DFT results

Ga2Te3 (gallium(III) telluride) (space group Cc, No. 9)
functional: r2SCAN+rVV10
formation energy from the elements: -0.38 eV/atom
expt.: Ga2Te3 (α, F-43m): formation enthalpy = -239 kJ/mol, or -0.495 eV/atom

Cs2AgNbSe4 (space group Fddd, No. 70), Cs 3d, reference: caesium, in space group 229
functional: DFT-r2SCAN
core-level binding energy referenced to the VBM: 724.27 eV
chemical shift of the core level: -2.33 eV
core-level shift in the initial-state approximation: -3.36 eV
final-state part of the XPS binding energy shift: 1.02 eV

glassy Si-Mg-O-N (cation ratio Si:Mg = 84:16, N/(N+O) = 0.69)
functional: r2SCAN+rVV10
remark: a learned potential made the glass
specific heat capacity in the harmonic approximation at 100 K: 0.197 J/(g K)
specific heat capacity in the harmonic approximation at 150 K: 0.355 J/(g K)
specific heat capacity in the harmonic approximation at 200 K: 0.498 J/(g K)
specific heat capacity in the harmonic approximation at 250 K: 0.621 J/(g K)
specific heat capacity in the harmonic approximation at 300 K: 0.723 J/(g K)
specific heat capacity in the harmonic approximation at 400 K: 0.876 J/(g K)

Sc2CoCuGa4 (space group Amm2, No. 38)
functional: DFT-r2SCAN
ρλ product along the least favorable axis: 31.0 ×10⁻¹⁶ Ω m²

BaSi2-type strontium digermanide
functional: DFT-r2SCAN
atomic volume: 27.1 A^3/atom
expt.: SrGe2 (P-3m1): volume = 25.11 Å³/atom (diffraction)

Pd2PtGe (space group Fmmm)
functional: DFT-r2SCAN
plasma energy: 2.31 eV
r.m.s. Fermi speed: 4.62 ×10⁵ m/s
ρλ: 46.1 ×10⁻¹⁶ Ω m²
plasma frequency along the direction where it is lowest: 2.14 eV
ħω_p (max): 2.49 eV
ρ0λ along the best axis: 38.9 ×10⁻¹⁶ Ω m²

KCuC2 (space group P4_2/mmc, No. 131)
functional: MS-PBEl
atomic volume: 24.5 A^3/atom
expt.: volume = 22.92 Å³/atom (diffraction)

melt-quenched amorphous Zr–Ta (66 at.% Zr and 34 at.% Ta)
functional: DFT-r2SCAN
remark: a learned potential made the glass
mass density: 9.354 g/cc
CN_avg: 12.368
average bond distance: 3.136 Å
formation energy: 0.171 eV/atom

BaSi6ON8 (space group Imm2, No. 44)
functional: r2SCAN shifted to the HSE06 gap
lowest photon energy with direct absorption coefficient α_dir ≥ 1 μm⁻¹: 5.91 eV
calculated absorption threshold measured from the band-gap energy: 0.29 eV
lowest photon energy with direct absorption coefficient α_dir ≥ 10 μm⁻¹: 6.12 eV
direct-transition absorption coefficient α(589 nm): 0.00 per μm
maximum theoretical PV efficiency for a 0.5-micrometer-thick absorber (direct absorption only): 0.0 %

Co4N (space group Pm-3m), +2% uniaxial strain along [001]
functional: MS-PBEl
total magnetic moment per atom: 1.28 μB/atom

CaScCu2Ga2 (space group P-3m1, No. 164)
functional: N12
min. optical phonon freq. at Γ (imag. as negative): 103.9 cm^-1

HfNi6Si4 (space group P-6m2, No. 187)
functional: DFT-r2SCAN
5d-projected electron count per Hf site in the occupied bands: 3.2
normalized first moment of the occupied Hf 5d projected density of states about EF: -3.16 eV
3d-projected electron count per Ni site in the occupied bands: 8.9
normalized first moment of the occupied Ni 3d projected density of states about EF: -2.67 eV
3p-projected electron count per Si site in the occupied bands: 3.1
normalized first moment of the occupied Si 3p projected density of states about EF: -4.71 eV

C6H10O (space group P2_12_12_1, No. 19)
functional: r2SCAN+rVV10
electron effective mass me* along the b direction: 3.6 m_0
electron effective mass me* along the c direction: 16 m_0
electron effective mass along the a axis: 32 m_0

BiSb2Te3 (space group P-3m1, No. 164)
functional: r2SCAN+rVV10
elastic stiffness constant C11: 77.7 GPa
elastic stiffness constant C12: 21.1 GPa
elastic stiffness constant C13: 21.7 GPa
elastic stiffness constant C33: 33.6 GPa
elastic stiffness constant C44: 26.3 GPa
elastic stiffness constant C14: -14.1 GPa

Ta6MoW4Ni (space group Imm2, No. 44)
functional: BEEF-vdW
DOS near EF (about ±0.4 eV): 0.766 states/eV per atom

CsVSe3 (space group C2221)
functional: DFT-HSE06
calculated band gap Eg: 0.00 eV

In2O2.938Se0.062 (space group Ia-3, No. 206), random solid solution
functional: DFT-HSE06
calculated fundamental gap including spin–orbit effects: 1.85 eV

BaLa2MnS5 (space group I4/mcm, No. 140)
functional: DFT-r2SCAN
F_vib including zero-point energy at 50 K: 30 meV per atom
F_vib including zero-point energy at 100 K: 25 meV per atom
F_vib including zero-point energy at 200 K: 4 meV per atom
F_vib including zero-point energy at 298 K: -27 meV per atom
F_vib including zero-point energy at 600 K: -167 meV per atom
F_vib including zero-point energy at 1000 K: -413 meV per atom

C7H5Br2O2Re (space group P21/m)
functional: r2SCAN+rVV10
hole effective mass along a: 1.3 m_0
b-axis hole effective mass: 7.7 m_0
hole effective mass mh* normal to the (001) plane: 41 m_0

ordered Ti2Se0.5S0.5 (space group P-6m2, No. 187)
functional: DFT-PBEsol
remark: doubtful: the average over energy may be far from the value at the Fermi level itself, and can even change the other way
DOS near EF (about ±0.2 eV): 0.627 states/eV per atom

HfZr2Pt4Sb4 (space group I-42m)
functional: DFT-HSE06
calculated band gap Eg: 1.26 eV

Mg2Sn3O8 (space group P63mc)
functional: GW (G0W0@r2SCAN)
calculated smallest direct gap: 4.71 eV
Z(VBM): 0.77
CBM quasiparticle weight Z: 0.84
calculated fundamental gap including spin–orbit effects: 4.71 eV
calculated minimum direct band gap with spin-orbit coupling: 4.71 eV

FeNi7B4 (space group Cmm2, No. 35), sheared by +3% between the [001] and [010] axes
functional: HSE12
DOS near EF (about ±0.4 eV): 0.202 states/eV per atom
near-EF spin polarization: -12.14 %
largest atomic spin magnetic moment: 3.135 μB

amorphous Si86Mg14 oxynitride with 20% N
functional: r2SCAN+rVV10
remark: a learned potential made the glass; this method failed its lab check; its conductivities tend to be low
κAF(600 K): 1.26 W/mK